First-principles data

| Crystal | Symmetry | Case | Theory | Remark | Result | lab value |
|---|---|---|---|---|---|---|
| NdGa3(BO3)4 | R32 | - | r2SCAN meta-GGA | - | volume 9.8 Å³/atom | volume = 9.77 Å³/atom (diffraction) |
| kyanite-type Al2GeO5 | P-1 | Al vacancy (V_Al), site multiplicity 2, Wyckoff letter i, coordinates 0.04, 0.32, 0.3 | r2SCAN with HSE06 band edges | further charges may be stable | transition level above valence band (-2/-3) 3.38 eV; transition level below conduction band (-2/-3) 2.66 eV | - |
| ZrRbAsSe | R3m | - | HSE06 hybrid DFT | - | calculated band gap 1.03 eV | - |
| Ga2InNaCl8 | P-3 | - | r2SCAN+rVV10 | - | volume 26.4 Å³/atom | - |
| In2BP3O12 | P6_3/m | (10-11) face, terminated by half a plane of O over P | r2SCAN meta-GGA | - | filled surface states above valence top 2.34 eV; empty surface states below conduction bottom 0.64 eV; tensile surface stress averaged over directions 1.7 N/m | - |
| AgRbO2 | Cmcm | - | r2SCAN with spin–orbit coupling | - | valence spin splitting 0.00 meV; valence spin splitting coefficient α 0.00 eV Å; conduction spin splitting 0.00 meV; conduction spin splitting coefficient α 0.00 eV Å | - |
| Zr2SrN3 | Immm | - | r2SCAN meta-GGA | - | mean Bader basin volume (Sr) 17.7 Å³; mean Bader basin volume (Zr) 12.4 Å³; mean Bader basin volume (N) 16.0 Å³ | - |
| ZrSn2O6 | P-31m | - | HSE06 hybrid DFT | - | calculated smallest direct gap 5.113 eV; hole mass (harmonic mean over directions) 1.296 m_e; shear modulus (Hill average) 104.1 GPa; Young's modulus (Hill average) 267.5 GPa; elastic constant C11 366.1 GPa; elastic constant C12 166.2 GPa | - |
| NiNbGe | I4/mmm | (001) face, film thickness 12.9 Å | HSEsol | - | density of states within about 0.2 eV of the Fermi level 0.496 states/eV per atom | - |
| Pbca ZnAs(100) on F-43m BN(110) | - | - | r2SCAN+rVV10 | - | work of separation 0.46 J/m²; shortest distance across 2.19 Å; interface dipole -0.43 eV | - |
| Ir3La2Si | R-3m | - | r2SCAN meta-GGA | - | states at Fermi level with spin-orbit coupling 0.60 per eV per atom; cohesive energy with spin-orbit coupling 6.11 eV/atom | - |
| Ag4RhLa5 | P4/mmm | - | r2SCAN meta-GGA | - | nearest neighbours (La–Rh) 3.12 Å; nearest neighbours (La–Ag) 3.27 Å | - |
| Zr0.875Sn0.125O2 | P2_1/c | random alloy | r2SCAN meta-GGA | - | mixing energy 19.2 meV/atom; interaction parameter 0.527 eV per shared site; density 5.93 g/cm³; volume above Vegard's law 0.0 % | - |
| Ta4PbO11 | R32 | - | r2SCAN meta-GGA | - | field gradient Vzz (Pb) 3.24 ×10²¹ V/m²; field gradient's asymmetry (Pb) 0.00 | - |
| CuAu-ordered CuInS2 | P-4m2 | interstitial S, in the growth that favours it most | r2SCAN with HSE06 band edges | further charges may be stable | formation energy with Fermi level at valence band top (charge 0) 1.78 eV; formation energy with Fermi level at valence band top (charge -1) 3.46 eV | - |
| Sr2ZnO3 | C2/c | at 300 K | r2SCAN meta-GGA | - | lattice thermal conductivity (a) 1.7 W/(m K); lattice thermal conductivity (b) 2.2 W/(m K); lattice thermal conductivity (c) 2.2 W/(m K) | - |
| Al3In2As5 | Cm | - | DFT (PBEsol) | - | mean electron mass 0.06 m_e | - |
| RhLi2CsCl6 | R-3 | pressurized to 6 GPa | HSE06+BSE | - | energy of the lowest bright exciton 3.124 eV | - |
| Pd11Hf9 | I4/m | pressurized to 4 GPa | DFT (PBEsol) | - | density of states within about 0.4 eV of the Fermi level 0.717 states/eV per atom | - |
| TaRh2 | Cmmm | +1.5% biaxial strain in the (100) plane | PET-MAD-S 1.6 (machine-learned potential) | - | volume 15.1 Å³/atom | - |
| α2-Ti3Al(0001) on top of orthorhombic BaTiO3(100) | - | - | r2SCAN+rVV10 | - | shortest distance across 2.05 Å; interface dipole 0.293 eV | - |
| PtSnSe | Pca21 | - | DFT (PBEsol) | - | lowest optical phonon at the zone centre (negative if imaginary) 78.70 cm⁻¹; mean lattice thermal conductivity at 300 K 11.97 W/(m K); mean lattice thermal conductivity at 300 K with a single isotope of each element 12.20 W/(m K) | - |
| Mo3HfSe2Te6 | P3m1 | Bi replacing Te (Bi_Te) (site 5 of 6), substitution level 1/24 | rev-vdW-DF2 | doubtful: it includes the strain energy of another functional's geometry | substitution energy 1.46 eV | - |
| BiGaSe3 | Ama2 | - | r2SCAN+rVV10 and r2SCAN | - | strongest infrared line 136 cm-1; strongest infrared line's intensity 266 km/mol; total infrared intensity 1239 km/mol; highest polar longitudinal frequency 291 cm-1 | - |
| GaIrMnCr | F-43m | - | r2SCAN meta-GGA | - | states at Fermi level with spin-orbit coupling 0.40 per eV per atom | - |
| SnSrO3 | R-3 | - | PET-MAD-S 1.6 (machine-learned potential) | - | elastic constant C44 51.25 GPa; Poisson's ratio (Hill average) 0.315; longitudinal speed of sound in a polycrystal 5.798 km/s; transverse speed of sound in a polycrystal 3.012 km/s; elastic Debye temperature 409.6 K | - |
| Li3Nd2(BO3)3 | P21/c | - | r2SCAN meta-GGA | - | energy of formation -2.94 eV/atom | - |
| Zn8RhSc3 | R3m | - | r2SCAN meta-GGA | - | states at the Fermi level 0.41 per eV per atom | - |
| RhCoFe4Si2 | P-4m2 | - | r2SCAN meta-GGA | - | energy of formation -0.36 eV/atom | - |
| ZrHfCoFeMn2Si4 | P2 | - | PET-OMat-S (machine-learned potential) | - | transverse speed of sound in a polycrystal 3.269 km/s; elastic Debye temperature 450.7 K | - |
| Al2SiTe | I-42d | - | HSE06 with spin–orbit coupling | - | undoped Seebeck coefficient with scattering by density of states (900 K) -91 μV/K | - |
| Ir3Zr2Si5 | Ibam | - | r2SCAN meta-GGA | - | nearest neighbours (Ir–Si) 2.28 Å; nearest neighbours (Zr–Si) 2.90 Å | - |